How well do first-principles methods describe Ni2B (I4/mcm)?

Entropy at 300 K
- calculated, DFT-PBEsol: 62.28 J/(K mol Ni2B)
- calculated, PET-OMAD-S (machine-learned potential): 62.28 J/(K mol Ni2B)
- lab: 66.3 J/(mol K) (standard entropy, tetragonal, 298 K)

Density
- calculated, DFT-r2SCAN: 8.32 g/cm³
- calculated, DFT-PBEsol: 8.358 g/cm³
- calculated, DFT (LDA): 8.568 g/cm³
- calculated, DFT-PBE: 8.067 g/cm³
- calculated, r2SCAN+rVV10: 8.38 g/cm³
- lab: 7.9 g/cm³ (298 K)
- lab: 8.05 g/cm³ (tetragonal, theoretical density)

Lattice constant a
- calculated, revPBE+D3: 4.912 Å
- calculated, vdW-DF-cx: 4.937 Å
- calculated, DFT-PBEsol: 4.92 Å
- calculated, r2SCAN-L: 4.959 Å
- calculated, rVV10: 4.995 Å
- calculated, DFT (LDA): 4.871 Å
- calculated, PBE0: 4.893 Å
- calculated, DFT-r2SCAN: 4.927 Å
- calculated, optB88-vdW: 4.967 Å
- calculated, DFT-PBE: 4.974 Å
- calculated, DFT-HSE06: 4.898 Å
- calculated, r2SCAN+D3: 4.907 Å
- calculated, revPBE: 5 Å
- calculated, PBE+D3: 4.929 Å
- lab: 4.99 Å (CuAl2 type (C16), X-ray diffraction)
- lab: 4.991 Å (XRD)